Simulation summary

Crystal, Space group, Case, experimental value, Method, Remark, Result
monoclinic CoLa2GeO6, P21/c, -, -, HSE06, -, theoretical band gap 4.38 eV
orthorhombic Y3La3Si4, Amm2, -, -, r2SCAN, -, nearest neighbours (Si–Si) 2.42 Å; nearest neighbours (Y–Si) 3.04 Å; nearest neighbours (La–Si) 3.05 Å
K3As(0001) with a Sb2Te3(0001) overlayer, -, -, -, r2SCAN+rVV10, -, work of separation 0.488 J/m²; shortest distance across 3.41 Å; interface dipole 2.23 eV
Ru3Sn7, Im-3m, -, "volume = 20.46 Å³/atom (293 K, diffraction)", r2SCAN, -, volume 20.8 Å³/atom
trigonal Zn3Cd2MgS6, P3m1, "neutral cadmium vacancy (site 1 of 2), 48-atom supercell, referenced to the pure elements", -, PBEsol, doubtful, formation energy 3.49 eV
cubic PtCo4Mo, F-43m, -, -, PBEsol+DMFT, -, largest lasting moment of a d shell in the paramagnet 0.572 μB; largest instantaneous moment of a d shell 1.822 μB
cubic CdNiCoMn, F-43m, -, -, PBEsol+DMFT, -, largest lasting moment of a d shell in the paramagnet 3.615 μB; largest instantaneous moment of a d shell 3.746 μB
FePO4, Imma, (011) surface, -, r2SCAN+U, -, surface energy 0.83 J/m2
C54 TiSi2, Fddd, +0.8% biaxial strain in the (100) plane, "TiSi2 (Fddd): a = 4.8, b = 8.268, c = 8.552 Å (diffraction, on the paper's own axes); unstrained TiSi2 (Fddd): density = 4.043 g/cm³", r2SCAN, -, lattice constant a 4.769 Å; lattice constant b 8.297 Å; lattice constant c 8.586 Å; density 4.068 g/cm³; mean distance to the nearest neighbour 2.542 Å; shortest distance from Ti to its first shell of neighbours 2.561 Å
CsNaB2Cl8, P-3, -, -, r2SCAN+rVV10 shifted to the HSE06 gap, -, refractive index at 589 nm (across c) 1.71; refractive index at 589 nm (along c) 1.70
monoclinic FeLa2Ge2, C2/m, -, -, r2SCAN, -, formation energy -0.67 eV/atom
rhombohedral RhGdSr3O6, R-3c, -, -, r2SCAN, -, mean Bader basin volume (Sr) 16.2 Å³; mean Bader basin volume (Gd) 15.1 Å³; mean Bader basin volume (Rh) 11.5 Å³; mean Bader basin volume (O) 13.8 Å³
orthorhombic TiIn2O5, Pnma, -, density = 6.25 g/cm³ (measured density), r2SCAN, -, energy above hull 0.0 meV/atom; cohesive energy 5.36 eV/atom; density 6.23 g/cm³
AgZn2InTe4, I-4, -, -, r2SCAN+rVV10, -, volume 30.6 Å³/atom
Ba5Ga2Ge7, C2/m, -, -, r2SCAN, -, states at the Fermi level 0.31 per eV per atom
Bi2AsS2, C2/m, -, -, r2SCAN, -, volume 26.6 Å³/atom
orthorhombic Al2GaPt8, Immm, -, -, r2SCAN, -, resistivity times mean free path along worst axis 17.8 ×10⁻¹⁶ Ω m²
rhombohedral Ni2CoFe3P6O24, R3, -, -, r2SCAN+U, -, "electrons per atom (filled shells, Ni 3d) 8.1; band centre from the Fermi level (filled shells, Ni 3d) -2.77 eV; electrons per atom (filled shells, Co 3d) 6.7; band centre from the Fermi level (filled shells, Co 3d) -4.70 eV; electrons per atom (filled shells, Fe 3d) 5.6; band centre from the Fermi level (filled shells, Fe 3d) -5.72 eV"
monoclinic AuRh2Mg8, C2/m, -, -, r2SCAN, -, elastic constant (C11) 103 GPa; elastic constant (C12) 39.7 GPa; elastic constant (C13) 41.6 GPa; elastic constant (C22) 108 GPa; elastic constant (C23) 54.8 GPa; elastic constant (C33) 127 GPa
cubic Pb4GeSn3, P-43m, -, -, mBEEF, -, density of states within about 0.2 eV of the Fermi level 0.165 states/eV per atom
triclinic Pb3B2O6, P-1, -, -, r2SCAN, -, volume 15.1 Å³/atom
monoclinic W4Gd2O15(001), P21/c, "O-terminated, with Gd and O beneath, from the bulk band edges", -, r2SCAN, -, surface ionization energy 6.29 eV
CdSnP2(101) with an AlSb(110) overlayer, -, -, -, r2SCAN+rVV10, -, work of separation 0.96 J/m²; shortest distance across 2.30 Å; interface dipole 0.48 eV
hexagonal Sr5P3F, P63/mcm, -, -, r2SCAN and r2SCAN+rVV10, has imaginary modes, electronic permittivity 6.99; ionic permittivity 33.4; refractive index 2.64; birefringence 0.112; reflectance below the gap 0.204; electronic polarisability 36.2 Å³ per formula unit